compound; symmetry; system; experimental value; method; result
orthorhombic InI; Cmcm, no. 63; -; -; PET-OMAD-S (machine-learned potential); "shear modulus (Hill average) 9.87 GPa; Young's modulus (Hill average) 25.18 GPa; Poisson's ratio (Hill average) 0.275; longitudinal speed of sound in a polycrystal 2.339 km/s; transverse speed of sound in a polycrystal 1.303 km/s; elastic Debye temperature 132.7 K"
MgGeO2; R-3m; -; -; PET-OMAD-S (machine-learned potential); "shear modulus (Hill average) 108.0 GPa; Young's modulus (Hill average) 256.2 GPa; elastic constant C11 264.4 GPa; elastic constant C12 69.21 GPa; elastic constant C13 50.88 GPa; elastic constant C33 358.5 GPa"
hexagonal ZnS; -; under biaxial strain of +1.5% in the (0001) plane; "unstrained ZnS (P63mc): shear modulus = 33.3 GPa (single crystal), Young's modulus = 87.3 GPa (single crystal), C12 = 59 GPa (single crystal, ultrasonic), C13 = 50.9 GPa; unstrained ZnS (wurtzite (2H), P63mc): C11 = 124 GPa (single crystal, 298 K)"; PBEsol; "shear modulus (Hill average) 33.64 GPa; Young's modulus (Hill average) 87.42 GPa; elastic constant C11 119.0 GPa; elastic constant C12 53.20 GPa; elastic constant C13 42.34 GPa"
wurtzite AlN; P63mc; -; shear modulus = 130 GPa, Young's modulus = 320 GPa (ceramic, hot isostatically pressed), C11 = 410 GPa, C12 = 149 GPa, C13 = 100 GPa (wurtzite, 300 K), C33 = 395 GPa (hexagonal, single crystal, 298 K); PET-OMAD-S (machine-learned potential); "shear modulus (Hill average) 117.0 GPa; Young's modulus (Hill average) 292.1 GPa; elastic constant C11 370.1 GPa; elastic constant C12 130.8 GPa; elastic constant C13 93.80 GPa; elastic constant C33 362.1 GPa"